Computed values

[PBE0] tetragonal potassium azide: cell volume per atom = 17.0 Å3/atom; vs observed: volume = 16.62 Å³/atom (diffraction)
[HSE06] ScPtRhIn [F-43m, No. 216]: cell volume per atom = 16.9 Å3/atom
[r2SCAN] Pt2AuZn2 [P4/mbm]: cell volume per atom = 15.5 Å3/atom
[HSE06] ZrNF (zirconium nitride fluoride) [P21/c, No. 14]: cell volume per atom = 12.6 Å3/atom
[PBEsol] β-cristobalite silica [I-42d, No. 122], +1% uniaxial strain along [110]: cell volume per atom = 15.5 Å3/atom; vs observed: unstrained SiO2 (P3121): volume = 12.56 Å³/atom (diffraction)
[r2SCAN] MgCd4Zn2Te7 [Imm2, No. 44], +2% uniaxial strain along [100]: cell volume per atom = 33.3 Å3/atom
[r2SCAN] Nb6Mn6ZnGaSi4 [P3, No. 143]: cell volume per atom = 14.9 Å3/atom
[r2SCAN] ordered Hf0.5Zr0.5Co2 [P-3m1, No. 164]: cell volume per atom = 13.8 Å3/atom
[HSE06] ordered CaS0.8Se0.2 [C2/m, No. 12]: cell volume per atom = 23.7 Å3/atom
[r2SCAN] Ni2IrSb [P4/mmm, No. 123]: cell volume per atom = 13.6 Å3/atom
[PBEsol] Hf4AgB6Bi [P3m1, No. 156]: cell volume per atom = 12.9 Å3/atom
[LDA] Sc2Se2Te [R-3m, No. 166]: cell volume per atom = 24.8 Å3/atom
[r2SCAN+rVV10] La2Se2S [Cmc21, No. 36]: cell volume per atom = 27.9 Å3/atom
[r2SCAN] Co2Fe0.75V0.25Al [Fm-3m, No. 225], random-alloy phase: cell volume per atom = 11.4 Å3/atom
[r2SCAN] TiTaN2 [R-3m, No. 166]: cell volume per atom = 10.1 Å3/atom
[PBEsol] LaPt4 [I4/mmm, No. 139]: cell volume per atom = 18.6 Å3/atom